Calculated properties

compound, symmetry, functional, remark, result, expt.
Pt3Ni2Cu, P4/mmm, PET-OMat-S (machine-learned potential), -, lowest q = 0 optical phonon frequency ν_opt (minus sign if imaginary) 61.05 cm-1, -
MgTi3Co4, R-3m, r²SCAN, -, modulus of rigidity 91.2 GPa; tensile modulus 226 GPa; Poisson's ratio 0.24; density 6.34 g cm⁻³; incompressibility K 145 GPa; elastic anisotropy index Aᵁ 0.00, -
TiCu2Ga, Fm-3m, PET-MAD-S 1.6 (machine-learned potential), -, volume per atom 13.3 Å³ per atom, -
Hg2CdZnTe4, I-4, HSE06, -, theoretical smallest valence-to-conduction band separation at the same k-point 0.89 eV; theoretical band gap including spin-orbit coupling 0.58 eV, -
Zr5MnAl3, P63/mcm, r²SCAN, -, volume per atom 19.6 Å³ per atom, -
LaRu2Sn2B, P4/mmm, r²SCAN, -, mean Bader charge on lanthanum atoms 1.41 e; mean Bader charge on ruthenium atoms -0.46 e; mean Bader charge on tin atoms -0.09 e; mean Bader charge on boron atoms -0.32 e, -
ZrPd8, I4/mmm, GFN1-xTB (tight binding), -, elastic stiffness coefficient c44 49.59 GPa; ν_H 0.372; longitudinal wave velocity of the polycrystalline aggregate 4.222 km/s; polycrystalline transverse sound velocity 1.907 km/s; θ_D from elastic constants 251.1 K, -
Rb3LaCl6, R-3, r²SCAN+D3(BJ)-ATM, -, lowest q = 0 optical phonon frequency ν_opt (minus sign if imaginary) 51.19 cm-1; mean electronic dielectric constant ε_∞ 2.346; isotropically averaged refractive index n(λ → ∞) 1.532; optical birefringence (extraordinary minus ordinary) 0.011, -
non-crystalline 27.1La2O3-25.4Lu2O3-16.9Al2O3-30.5HfO2 (mol%), -, r²SCAN+rVV10, a learned potential made the glass, density 7.277 g cm⁻³; tensile modulus 116.045 GPa; ⟨CN_cation⟩ 6.013; average bond distance 2.250 Å; energy of formation -3.643 eV atom⁻¹, -
Pt3B2, R-3c, r²SCAN, -, bulk modulus B 256 GPa, -
Sr2CuAu3Ge4, P-4m2, r²SCAN, -, theoretical energy band gap 0.00 eV, -
Cu3Al, Pm-3n, r²SCAN, -, Cu 3d projected DOS at the Fermi level (states/eV per Cu atom) 0.086; Al 3p projected DOS at the Fermi level (states/eV per Al atom) 0.44, -
alpha-CoI2, P-3m1, r²SCAN+U+rVV10, -, elastic stiffness constant C11 62.3 GPa; elastic stiffness constant C12 22.2 GPa; elastic stiffness constant C13 7.7 GPa; elastic stiffness constant C33 24.8 GPa; elastic stiffness constant C44 6.2 GPa; elastic stiffness constant C14 -1.0 GPa, -
Th3O2S3, I4/mmm, r²SCAN+rVV10, -, magnetic moment per atom 0.00 Bohr magnetons per atom, -
BaRh2Si2, Fddd, r²SCAN, -, zz component of the Si electric-field-gradient tensor in its principal axis system 4.42 ×10²¹ V/m²; Si quadrupolar asymmetry parameter η_Q 0.51, -
Ca2ZnOsO6, P21/c, r²SCAN, -, "intraband plasma frequency 0.82 eV; r.m.s. Fermi speed 1.04 ×10⁵ m/s; product of electrical resistivity ρ and carrier mean free path λ 82.4 ×10⁻¹⁶ Ω m²; ħω_p,min 0.53 eV; ω_p,max 0.97 eV; product of resistivity and electron mean free path along the most favourable axis 58.9 ×10⁻¹⁶ Ω m²", -
La2CCl, R-3m, r²SCAN, -, "plasma frequency anisotropy ω_p,mid/ω_p,max along the principal axes 1; solar-weighted absorptance of a planar surface 65 %; light transmittance τ_v of a layer of thickness 10 nm under daylight illumination 66 %; plasmonic quality factor −ε_1/ε_2 at 633 nm 0.00; R at 633 nm 24 %; difference in %R between polarizations (λ = 633 nm) 10 points", -
Sn4Sb2TeSe, Fmm2, HSE06, -, theoretical band gap including spin-orbit coupling 0.00 eV, -
IrGe2, Pnnm, r²SCAN, -, (ρλ)_max (worst transport axis) 21.9 ×10⁻¹⁶ Ω m², -
Ga2Al3P3Sb2, R3m, r²SCAN, -, theoretical energy band gap 0.16 eV, -
BaMg2V2O8, R-3, r²SCAN, -, volume per atom 12.8 Å³ per atom, BaMg2V2O8 (I41/acd): volume 12.55 Å³/atom (diffraction)
Mn2Nb3VO12, Pc, r²SCAN+U, -, volume per atom 11.4 Å³ per atom, -
Co2AgCu2, R-3m, PBEsol, -, theoretical energy band gap 0.00 eV, -
VW4Mo4, Fmmm, r²SCAN, -, lightness in the CIE L*a*b* color space 80; color coordinate a* 2; b* 0.00; C*_ab 2, -